{"compound": "tetragonal AgNaCl₄", "space_group": "No. 140", "method": "HSEsol", "calculated band gap E_g [eV]": 1.6}
{"compound": "BaRu2Si2", "space_group": "I4/mmm", "method": "r2SCAN", "cell volume per atom [A^3/atom]": 21}
{"compound": "tetragonal chromium antimonate", "space_group": "No. 109", "system": "start: r²SCAN", "method": "G₀W₀@r2SCAN", "G0W0 quasiparticle band gap (r2SCAN starting point) [eV]": 2.23, "G0W0/r2SCAN lowest spin-allowed direct bandgap [eV]": 2.71, "splitting between majority- and minority-spin conduction band minima in r²SCAN-based G0W0 [eV]": 0.00, "quasiparticle spin splitting of the VB edge in r²SCAN-based G_0W_0 [eV]": 0.00}
{"compound": "cubic HfCu₄S₄", "space_group": "No. 215", "method": "r2SCAN", "E_f [eV atom⁻¹]": -0.7}
{"compound": "Zr4Al2CN", "space_group": "P-3m1", "method": "PBEsol", "cell volume per atom [A^3/atom]": 17}
{"compound": "rhombohedral Sn₂BaP₂", "space_group": "No. 166", "method": "r2SCAN", "magnetization M [μ_B/atom]": 0.0}
{"compound": "monoclinic TiZrP₂Cl₂", "space_group": "No. 6", "system": "nanosheet, 3 layers thick", "method": "r2SCAN+D3(BJ)", "energy of cleavage [J/m^2]": 0.4}
{"compound": "hexagonal silicon carbide", "space_group": "No. 187", "system": "(0001)-plane biaxial strain: -1.5%", "method": "GFN1-xTB (tight binding)", "remark": "doubtful: it relaxed to a cell whose proportions differ from the given one's by over 8%", "cell volume per atom [A^3/atom]": 16, "experimental value": "unstrained SiC (R3m): volume 10.35 Å³/atom (diffraction)"}
{"compound": "SrGdH4", "space_group": "P4/mmm", "method": "r2SCAN", "E_f [eV atom⁻¹]": -0.7}
{"compound": "FeGeSe2", "space_group": "Pmn21", "method": "r2SCAN", "magnetization M [μ_B/atom]": 0.0}
{"compound": "Na4HgSb2", "space_group": "R-3m", "method": "r2SCAN+rVV10", "static dielectric constant ε_0": 10}
{"compound": "tungsten", "method": "PBEsol", "resistivity ρ at 300 K [micro-ohm cm]": 5, "experimental value": "resistivity 5.5 μΩ cm (body-centered cubic)"}
{"compound": "indium(III) phosphide", "system": "(110) surface plane, 8.4 Å thick layer", "method": "HSE06@PBE", "calculated band gap E_g [eV]": 1.8, "experimental value": "bulk InP (zinc blende, F-43m): band gap 1.34 eV (300 K)"}
{"compound": "triclinic NbNaI₂Cl₆", "space_group": "No. 2", "method": "derived from perturbation theory for the dielectric response (r2SCAN)", "difference between the two highest principal refractive indices": 0.460}
{"compound": "tetragonal PbLiSCl", "space_group": "No. 123", "method": "HSE06", "calculated band gap E_g [eV]": 1.2}
{"compound": "rhombohedral BiRh₃Ba₂", "space_group": "No. 166", "method": "r2SCAN", "magnetization M [μ_B/atom]": 0.0}